1. LiRuIn2 (Fm-3m, cubic): GGA-PBEsol (remark: without LO-TO splitting) top zone-centre optical mode 347 cm-1
2. W2Mo2S5Se3, atomically thin sheet, +1.2% uniaxial strain in its plane, at right angles to a shortest lattice vector: MS2 calculated direct band gap 1.603 eV
3. FeIr (Pm-3m, cubic), double counting: fixed, kelvin: 600: PBEsol+DMFT at 600 K with a fixed double counting, paramagnetic paramagnetic DMFT band gap 0.0 eV, largest screened local moment along one axis from paramagnetic DMFT 2.5 Bohr magnetons, largest unscreened (instantaneous) local moment along one axis within DMFT 2.79 Bohr magnetons
4. Ga2AlPSb2 (I-4m2, tetragonal): WC hole eff. mass (directional harmonic avg.) 0.107 m₀
5. Na6UMg2P (Pmmn, orthorhombic): r²SCAN (remark: the magnetic order is undecided) largest site-resolved magnetic moment 2.30 Bohr magnetons, magnetisation μ_0M 0.11 T, modulus of the electron spin polarization P(E_F) 14 %, energy advantage of parallel spin alignment over the best alternative arrangement 2 meV per magnetic atom
6. Ru2CoNiSi8 (P2/m, monoclinic): SCAN calculated band-gap energy 0.0 eV
7. Sr2FeVO6 (Fm-3m, cubic): r²SCAN density 5.41 g/cm3, formation energy with respect to competing phases 69 meV atom⁻¹, energy of cohesion 5.71 eV atom⁻¹
8. MgZnAsCl, sheet, +0.5% biaxial strain in its plane: PBEsol+D3(BJ) calculated direct band gap 1.151 eV
9. CaSc2Te2Br4 (C2/m, monoclinic): r²SCAN mean atomic volume 33 Å³/atom
10. Pb2SiSe4 (Pnma, orthorhombic): derived from perturbation theory for the dielectric response (r²SCAN) maximum principal refractive index n_max 3.15, mean Born effective charge Z* of lead 3.91 e
11. Ta2BSe2 (P-3m1, trigonal): optB86b-vdW density 9.84 g/cm3, DOS at E_F 0.377 per eV per atom
12. D03 Cu3Al, +2.4% biaxial strain in the (001) plane: GGA-PBEsol calculated band-gap energy 0.0 eV
13. zinc blende GaP (F-43m, cubic): GGA-PBE calculated band-gap energy 1.6 eV; vs lab value: band gap = 2.26 eV (300 K)
14. PdAs2 (I4/mmm, tetragonal), atomically thin sheet, 2 layers: PBE+D3(BJ) (remark: doubtful) energy of cleavage 1.1 J m⁻²
15. Ti2SbP (P63/mmc, hexagonal): GGA-PBEsol maximum-to-minimum directional resistivity ratio 1.34, phonon contribution to the resistivity at T = 300 K along the best-conducting axis 23.79 μΩ-cm, line resistivity at 8 nm linewidth and 300 K (square cross-section) 57.3 μΩ-cm, Drude transport lifetime τ_tr at T = 300 K 34.4 fs, DFT-PBEsol intraband plasma frequency 2.23 eV, phonon-limited electrical resistivity at 77 K from the Ziman formula 2.66 μΩ-cm
16. rock salt CoO, double counting: following, kelvin: 1200: PBEsol+DMFT at 1200 K magnetic-ion PDOS normalized to the total DOS at the poorer DMFT gap edge (0 when the gap is absent or determined by a wide band) 0.0 %
17. Sr2BN2(N3) (P4/mmm, tetragonal): HSE06 calculated min. direct gap 3.40 eV
18. CdGeN2 (R-3m, rhombohedral): PET-OMAD-S (machine-learned potential) (remark: without LO-TO splitting) top zone-centre optical mode 601 cm-1
19. LiBr (Fm-3m, cubic), on the lattice of LiCl: r²SCAN Hill-averaged shear modulus G_H 40.69 GPa, Young's modulus E in the Hill approximation 102.0 GPa, elastic tensor component C11 130.2 GPa, elastic tensor component C12 38.20 GPa; vs lab value: unstrained LiBr (NaCl structure, Fm-3m): shear modulus = 15.02 GPa (polycrystal, 298 K, Voigt-Reuss-Hill average of single-crystal constants, from single-crystal elastic constants), Young's modulus = 37.67 GPa (polycrystal, 298 K, Voigt-Reuss-Hill average of single-crystal constants, from single-crystal elastic constants)
20. SnGeSSe (R3m, rhombohedral): optB88-vdW calculated band-gap energy 0.4 eV
21. Rb4YCr2F12 (I41md, tetragonal): r²SCAN+U largest site-resolved magnetic moment 3.10 Bohr magnetons, magnetisation μ_0M 0.00 T, energy advantage of parallel spin alignment over the best alternative arrangement -5 meV per magnetic atom
22. KCuZrTe3 (Cmcm, orthorhombic): r²SCAN+rVV10 density 5.53 g/cm3, formation energy with respect to competing phases -31 meV atom⁻¹, energy of cohesion 4.04 eV atom⁻¹
23. MnSe2 (Pa-3, cubic): r²SCAN (remark: not the ground state) magnetic moment per atom 1.0 μ_B/atom; vs lab value: MnSe2 (P-3m1): saturation moment per atom = 1.3 μB (monolayer, film, approximate, MBE-grown on GaSe-seeded GaAs)
24. SrRu2P2 (I4/mmm, tetragonal): r²SCAN density 6.34 g/cm3, formation energy with respect to competing phases -222 meV atom⁻¹, energy of cohesion 5.28 eV atom⁻¹, DOS at E_F 0.31 per eV per atom